Simulation summary

With r2SCAN, we obtain for B-type Tb₂O₃ a volume per atom of 14.0 Å³ per atom. Measurements on Tb2O3 (C2/m) find a volume of 14.19 Å³/atom (diffraction).
With r2SCAN, we obtain for InAu₃Ag (space group No. 11) a volume per atom of 18.2 Å³ per atom.
With r2SCAN, we obtain for AlRh₅Hf₂B₂ (space group No. 127) a volume per atom of 13.3 Å³ per atom.
Calculations on NiCs₂F₆ (space group No. 225) with r2SCAN yield a volume per atom of 19.6 Å³ per atom.
With r²SCAN+rVV10, we obtain for BiIn₄Te₂ (space group No. 141) a volume per atom of 32.4 Å³ per atom.
Calculations on Sc₂AgCuS₄ (space group No. 17) (superlattice with a 2 + 2 repeat) with PBEsol yield a volume per atom of 21.7 Å³ per atom.
With PET-OMAD-S (machine-learned potential), we obtain for In3GaAsPSb2 (space group Cm) (-0.5% biaxial strain in the (001) plane) a volume per atom of 28.8 Å³ per atom.
With r2SCAN, we obtain for SnFeMn (space group No. 62) a volume per atom of 16.1 Å³ per atom.
Calculations on Rb2NaRhF6 (space group Fm-3m) with PET-OMAD-S (machine-learned potential) yield a volume per atom of 15.3 Å³ per atom. Experiment gives it a volume of 15.31 Å³/atom (diffraction).
With r2SCAN, we obtain for Pt₃PdAg₂S₈ (space group No. 10) a volume per atom of 19.4 Å³ per atom.
Calculations on PdTiZr (space group No. 129) with HSE06 yield a volume per atom of 17.9 Å³ per atom.
With EAM (force field), we obtain for PtCo₂Fe₆ (space group No. 71) a volume per atom of 11.5 Å³ per atom.
With PBEsol, we obtain for IrLiSe₂ (space group No. 166) (+1.5% equibiaxial strain in (112̄0)) a volume per atom of 18.6 Å³ per atom.
With HSE06, we obtain for Mg2La2Ag3AuAl2 (space group C2) a volume per atom of 22.7 Å³ per atom.
With r²SCAN+U+rVV10, we obtain for Co₂CsCl₇ (space group No. 11) a volume per atom of 25.1 Å³ per atom.
With AM05+U, we obtain for Pb₄GeS₂Se₃ (space group No. 166) a volume per atom of 26.0 Å³ per atom.
With PBEsol, we obtain for AuAg₉ (space group No. 83) a volume per atom of 16.6 Å³ per atom.
Calculations on Ta2Ni4Al3Ga3 (space group I4/mmm) with BEEF-vdW yield a volume per atom of 13.7 Å³ per atom.
Calculations on alpha-AgI₃O₈ with r2SCAN yield a volume per atom of 16.4 Å³ per atom. In experiments on it, the volume is 16.11 Å³/atom (293 K, diffraction).
With r²SCAN+D3(BJ), we obtain for LiO₈ (space group No. 2) a volume per atom of 9.9 Å³ per atom.
Calculations on Be₂Li₂RbF₇ (space group No. 14) with r2SCAN yield a volume per atom of 12.4 Å³ per atom.
Calculations on MnLiP₂S₆ (space group No. 5) with r²SCAN+rVV10 yield a volume per atom of 19.9 Å³ per atom.
With r2SCAN, we obtain for Sc₂O₃ (space group No. 60) a volume per atom of 11.3 Å³ per atom. In experiments on Sc2O3 (Ia-3), the volume is 11.92 Å³/atom (diffraction).
Calculations on LiHoO2 (space group R-3m) with r2SCAN yield a volume per atom of 12.0 Å³ per atom.